DFT results

HSE06 hybrid DFT predicts that the (10-11) facet of barium strontium oxide Ba2SrO3 [P-3m1] (terminated by half a layer of Ba, with O and Ba beneath, from the bulk band edges) has an E_vac − E_VBM of 3.55 eV.
r²SCAN+rVV10 shifted to the HSE06 gap predicts that AgAlI4 [I-4] has an index of refraction at 589 nm for light polarized perpendicular to the c-axis of 2.12 and an index of refraction for c-polarized light (589 nm) of 2.11.
r2SCAN meta-GGA gives TiIr3Al2 [P4/mmm] a R(450 nm) of 46 %, a R(550 nm) of 48 %, a R(633 nm) of 52 % and a R(650 nm) of 53 %.
r2SCAN meta-GGA predicts that Cu4AuIn intermetallic [C2/m] has a ρ_calc of 11.10 g/cm3, a ⟨d_NN⟩ of 2.588 angstrom, an a-axis lattice constant of 9.072 angstrom, a unit-cell edge length b of 3.472 angstrom, a unit-cell edge length c of 5.664 angstrom and a lattice angle β of the conventional cell of 108.3 °.
MACE-MPA-0 (machine-learned potential) gives rock-salt cadmium sulfide (under uniaxial strain of +1% in the [111] direction) a mean atomic volume of 20.9 Å³ per atom. Experimentally, unstrained CdS (F-43m) has a volume of 24.81 Å³/atom (diffraction).
r²SCAN+rVV10 gives Rb2UPo3 [C2/m] a net spin moment of 0.00 μB/atom.
r²SCAN+rVV10 predicts that the (110) facet of InP (indium phosphide) (InP-terminated, with InP beneath) has a surface energy σ of 0.85 J m-2. Experiment gives it a surface energy of 0.86 J/m² (single crystal, (110) face, indentation bend fracture).
r²SCAN+rVV10 gives C8H12CuN2O8S2 [P21/c] an energy above hull (E_hull) of 172 meV per atom, an atomisation energy per atom of 4.60 eV per atom and a ρ_calc of 2.03 g/cm3.
r²SCAN+rVV10 gives BaGeP2 [C2/c] a bulk modulus of 55 GPa.
r²SCAN+U gives rhombohedral perovskite lanthanum chromite a ρ_calc of 6.75 g/cm3. In experiments on LaCrO3 (Pnma), the density is 6770 kg/m³ (298 K, theoretical density from lattice constants).
r2SCAN meta-GGA predicts that Nb4C2SbP [P-6m2] has a CIELAB lightness L* of 79, a CIELAB a* of -4, a b* value of 4 and a CIELAB chroma C* of 6.
HSE06 hybrid DFT gives Mn2V3Sb(PO4)6 [P1] a calculated direct band gap of 3.26 eV and a calculated band gap including spin-orbit coupling of 3.21 eV.
HSE06 hybrid DFT predicts that K2TeI2Cl4 [I4/m] has a calculated band gap E_g of 2.45 eV.
r²SCAN+rVV10 predicts that Al(111) on In2O3(110) (bixbyite structure) has an interface spacing of 1.85 angstrom.
r²SCAN+rVV10 predicts that CuGe2Se4 [P-42m] has a resistivity–mean free path product along the worst axis of 35.7 ×10⁻¹⁶ Ω m².
r²SCAN+SOC predicts that electrons in CaZrTeO6 [P-31c] has a S at carrier concentration 1e+18 cm⁻³ and T = 600 K of -654 μV K⁻¹, a S at carrier concentration 1e+19 cm⁻³ and T = 600 K of -456 μV K⁻¹, a S at carrier concentration 1e+20 cm⁻³ and T = 600 K of -261 μV K⁻¹ and a S at carrier concentration 1e+21 cm⁻³ and T = 600 K of -82 μV K⁻¹.
r²SCAN+rVV10 predicts that Rb4PbP2Se8 [Ibam] has an E_f of -0.89 eV per atom.
LC-ωPBE gives Ga2Al2PAs3 [P3m1] a calculated minimum direct band gap of 6.615 eV.
r2SCAN meta-GGA predicts that Pb2HgNpO6 [R3] has a nearest-neighbour bond length d(Np–O) of 2.07 angstrom, a nearest-neighbour bond length d(Hg–O) of 2.30 angstrom and a nearest-neighbour bond length d(Pb–O) of 2.55 angstrom.
r2SCAN meta-GGA gives the strontium yttrium sulfide SrY2S3 [Immm] a resistivity–mean free path product along the worst axis of 20.1 ×10⁻¹⁶ Ω m².
HSE06+SOC gives electrons in GeP3 [R-3m] a S at carrier concentration 1e+18 cm⁻³ and T = 300 K of 2 μV K⁻¹, a S at carrier concentration 1e+19 cm⁻³ and T = 300 K of 2 μV K⁻¹, a S at carrier concentration 1e+20 cm⁻³ and T = 300 K of 3 μV K⁻¹ and a S at carrier concentration 1e+21 cm⁻³ and T = 300 K of 3 μV K⁻¹.
r2SCAN meta-GGA gives FeIr2Zn intermetallic [C2/m] an E_f of -0.16 eV per atom.
r²SCAN+rVV10 gives Ca3PuTe4 [P4/mmm] a magnitude of the Pu spin magnetic moment with spin-orbit coupling of 5.21 μB.
r²SCAN+rVV10 predicts that the manganese uranium selenide MnUSe4 [P2/m] has a spontaneous magnetization of 0.38 T and a spin polarization of the density of states at the Fermi level of 100 %.